DFT results

Formula  Symmetry  System  Method  Remark  Result  experimental value
orthorhombic ordered GeTe₀.₂₅Se₀.₇₅(110) surface  Pmn2₁  outermost layer a half layer of Te, subsurface Ge  r2SCAN+rVV10  -  outward shift δz of outer Te atoms with respect to mid-slab 0.09 Å  -
triclinic Al₃Sr₈  P-1  -  r2SCAN  -  net magnetic moment μ 0.00 μB per atom  -
orthorhombic Au₂Mg₃Sc  Pmc2₁  -  r2SCAN  -  volume-specific absorption cross-section σ_abs/V of a small sphere in H₂O (400–700 nm) 18 μm²/μm³; volume-specific absorption cross-section σ_abs/V of a small sphere in H₂O (700–1350 nm) 4.1 μm²/μm³  -
orthorhombic Au₃Rb₂  Immm  -  r2SCAN  -  occupation n_4p per Rb atom 6.0; E_F-referenced center of mass of the occupied Rb 4p partial DOS -12.52 eV; occupation n_5d per Au atom 9.8; E_F-referenced center of mass of the occupied Au 5d partial DOS -4.03 eV  -
tetragonal CuIn₂MnTe₄  I-42m  -  r2SCAN+rVV10  -  average second-order on-site IFC of Cu atoms 59 N/m; average second-order on-site IFC of Mn atoms 84 N/m; average second-order on-site IFC of In atoms 92 N/m; average second-order on-site IFC of Te atoms 90 N/m  -
hexagonal Mg₆Y₂Zr  P6/mmm  -  r2SCAN  -  C11 103 GPa; C12 21.7 GPa; C13 22.3 GPa; C33 74.6 GPa; C44 20.2 GPa  -
tetragonal Au₄Rh₅  I4/mmm  -  PBEsol  -  volume per atom 15.1 Å^3/atom  -
parafransoletite (Ca₃Be₂(HPO₄)₂(PO₄)₂·4H₂O)  -  -  r2SCAN  -  effective mass of holes at an angle of 23° to [011] 15 m₀; effective mass of holes at an angle of 9° to [1−10] 26 m₀; effective mass of holes at an angle of 13° to [11−1] 38 m₀  -
tetragonal Ga₃La₂Rh₄Sc  P-4m2  -  r2SCAN  -  volume per atom 19.4 Å^3/atom  -
orthorhombic Co₂O₆PaTl  Cmcm  -  r2SCAN+U  -  E(VB) − E(VB−1) in the spin channel of the valence-band maximum 0.00 eV  -
trigonal Ge₃SeTe₂  P3m1  -  TASK  -  directional harmonic mean hole mass ⟨1/m_h*⟩⁻¹ 0.221 m₀  -
rhombohedral AmF₆Fr₂Rb  R-3m  -  r2SCAN  -  electron DOS effective mass 17 m₀; effective conduction band density of states (300 K) 1.8e+21 cm⁻³; separation between the lowest conduction band and the next one of the same spin 1.28 eV; energy separation to the opposite-spin conduction band minimum 1.42 eV; density-of-states mass m_d* for holes 33 m₀; effective density of states in the valence band at 300 K 4.7e+21 cm⁻³  -
Ba2SrSiO  P4/mmm  -  r2SCAN+rVV10  -  magnitude of the Sr quadrupole coupling constant 76.0 MHz; highest zero-field quadrupole resonance frequency of the Sr nuclei 12.7 MHz; electric field gradient V_zz at Si -1.63 ×10²¹ V/m²; EFG asymmetry parameter η at the Si site 0.00; electric field gradient V_zz at O 1.96 ×10²¹ V/m²; EFG asymmetry parameter η at the O site 0.00  -
Cu4Au5Al  P4/mmm  -  r2SCAN  -  absorptive part of the interband relative permittivity at 3 eV 7.4; absorptive part of the interband relative permittivity at 5 eV 4.8  -
trigonal Ta₂C(10-10) on rhombohedral CuInO₂(01-12)  -  -  r2SCAN+rVV10 with HSE06 band edges  this method failed a lab check: a barrier's change between two metals on one substrate  n-type Schottky barrier height 0.616 eV; p-type Schottky barrier height 1.07 eV  -
rhombohedral CIn₂O  R-3m  -  r2SCAN  without LO-TO splitting  ω_max(Γ) 547 cm⁻¹  -
hexagonal NdGa₂(0001) on top of trigonal Ge₂As₂Te₅(0001)  -  -  r2SCAN+rVV10  this method failed a lab check: work of separation  separation work 2.20 J/m²  -
FeSi8As7S8  P1  (01-1) surface  r2SCAN+rVV10  -  surface energy 0.16 J/m²  -
Ta₂Ni contact on AlGaAs₂(001)  -  -  r2SCAN with HSE06 band edges  this method failed its lab check  n-type Schottky barrier height 0.95 eV; p-type Schottky barrier height 0.79 eV  -
Sc3Pd2Au  P4/mmm  -  PBEsol  -  ρλ along the c-axis 9.479 10⁻¹⁶ Ω m²  -
NaAlP2O7  P21/c  electrons  HSE06 + spin-orbit coupling  -  highest power factor normalised by the relaxation time at 300 K 3.0 ×10¹⁰ W/(m K² s); highest power factor normalised by the relaxation time at 600 K 8.1 ×10¹⁰ W/(m K² s); highest power factor normalised by the relaxation time at 900 K 15 ×10¹⁰ W/(m K² s)  -
beta-GaS  -  -  GW (G₀W₀@r2SCAN)  -  calculated VBM–CBM gap 2.76 eV  band gap = 2.59 eV (beta polytype, hexagonal, 77 K)
monoclinic B₃O₉RbZn₄  P2/c  Rb vacancy (V_Rb)  r2SCAN with HSE06 band edges  further charges may be stable  E_ZPL (electron capture, initial charge 0) 3.50 eV; Franck–Condon shift for electron capture at charge 0 0.99 eV; avg. phonon energy (e⁻ capture at q = 0) 96 meV; classical ΔE_b for nonradiative electron capture at charge 0 1.61 eV; luminescence band maximum for radiative capture of an electron by the defect with charge 0 2.52 eV; FWHM at 300 K of the luminescence from electron capture by a centre of charge 0 0.74 eV  -
PbThI6  P-31c  -  r2SCAN+rVV10  -  net magnetic moment μ 0.00 μB per atom  -
cubic Ba₂CdO₆Sb  Fm-3m  -  r2SCAN  -  density ρ 6.73 g/cc; formation energy with respect to competing phases 55 meV/atom; atomisation energy per atom 4.57 eV atom⁻¹; D(E_F) 0.62 per eV per atom  -
monoclinic C₁₀H₈Br₂CdI₂N₂  P2₁/c  -  r2SCAN+rVV10  -  E_f -0.07 eV atom⁻¹  -
AuZnGa  F-43m  -  r2SCAN  -  unscreened Drude plasma energy 8.74 eV; plasmonic figure of merit −ε′/ε″ at 633 nm 2.3; α_s (opaque sample) 19 %; luminous transmittance T_lum for a 10 nm thin film 38 %; interband ε_2 averaged over 800–2500 nm 26  -
LiC12  P6/mmm  -  r2SCAN+rVV10  -  compression modulus 168 GPa  -
orthorhombic ordered ZnTe₀.₈S₀.₂  Imm2  conduction-band electrons  r2SCAN + spin-orbit coupling  -  highest power factor normalised by the relaxation time at 300 K 3.7 ×10¹⁰ W/(m K² s); highest power factor normalised by the relaxation time at 600 K 10 ×10¹⁰ W/(m K² s); highest power factor normalised by the relaxation time at 900 K 18 ×10¹⁰ W/(m K² s)  -
TaN  I41md  -  r2SCAN  -  square root of the c-axis mean-square displacement (MSD) of Ta at 298 K 0.037 Å; u_rms of Ta perpendicular to c at 298 K 0.037 Å; square root of the c-axis mean-square displacement (MSD) of N at 298 K 0.055 Å; u_rms of N perpendicular to c at 298 K 0.054 Å  -
film of CuAu(101) on CaMoO₄(001) (scheelite type)  -  -  r2SCAN+rVV10  -  film–substrate separation 2.37 Å  -
triclinic C₂₀H₁₇N₃O₃  P1  external pressure of 1.5 GPa  rVV10  -  maximum distance from C to its first-shell neighbors 1.505 Å; dilatation ΔV/V -8.116 %  -